DFT results

cubic palladium silicide (space group Fm-3m) was studied in DFT (PBEsol), where its cell volume per atom equals 15.1 A^3/atom. Experiment gives Pd2Si (P-62m) a volume of 13.94 Å³/atom (diffraction). A two-dimensional (2D) nanosheet of hexagonal boron phosphide (space group P6_3/mmc) (2 ML) was studied in rev-vdW-DF2, where its cleavage energy equals 0.38 J m⁻². Within r²SCAN+rVV10, CsPbBiS3 (space group P3m1) is found to have an energy above the lowest-energy combination of other phases of 6 meV/atom. Within r²SCAN+rVV10, monoclinic Ti6C3O4 (space group C2/m) is found to have an enthalpy of formation of -2.20 eV/atom. AlB2-type MgB2 (space group P6/mmm) was studied in LDA (VWN), where its DOS within ~0.2 eV of EF equals 0.234 states/eV per atom and its average band velocity magnitude at EF equals 8.397 10⁵ m/s. Within DFT (r2SCAN), PaMn2P2 (space group I4/mmm) is found to have an enthalpy of formation of -0.84 eV/atom. Within DFT (PBE), cubic cobalt diselenide (space group Pa-3) is found to have a maximum local magnetic moment of 0.82 μ_B, a saturation magnetization of 0.21 T, a Fermi-level spin polarization magnitude of 27 % and a lowest energy among non-FM spin configurations, referenced to FM of 14 meV per magnetic atom. Within the free ion's multiplets, tetragonal uranium nitride bromide (space group P4/nmm) is found to have a free-ion μ_eff of the f ion at 300 K of 3.7 μ_B. Within DFT (PBE), monoclinic LaLuNi4B4 (space group C2) is found to have a net magnetic moment μ of 0.00 μ_B/atom. tetragonal PTO (space group P4mm) was studied in DD-RSH-CAM with spin-orbit coupling, where its computed band gap Eg equals 3.96 eV. In2Ga4Se3S3 (space group Cm) was studied in PET-OMAD-S+D3(BJ) (machine-learned potential), where its bulk modulus K equals 38 GPa. Within DFT (PBE), Rb2Sn2O3 (space group R-3m) is found to have a net magnetic moment μ of 0.00 μ_B/atom. hexagonal ScRh6Si3P (space group P-6m2) was studied in DFT (r2SCAN), where its bulk modulus K equals 227 GPa. Within r²SCAN+U, monoclinic Ca4Fe2Ti2O11 (space group Cc) is found to have a maximum local magnetic moment of 3.87 μ_B, a saturation magnetization of 0.00 T and a lowest energy among non-FM spin configurations, referenced to FM of -195 meV per magnetic atom. tetragonal Pt2O3Cl2 (space group I4_1) was studied in DFT (r2SCAN), where its theoretical density equals 7.20 g cm⁻³, its energy above the lowest-energy combination of other phases equals 76 meV/atom and its crystal binding energy relative to isolated atoms equals 3.75 eV/atom. rhombohedral niobium monocarbide (space group R-3m) was studied in DFT (r2SCAN), where its cell volume per atom equals 11.2 A^3/atom. In experiments on NbC (Fm-3m), the volume is 11.16 Å³/atom (diffraction).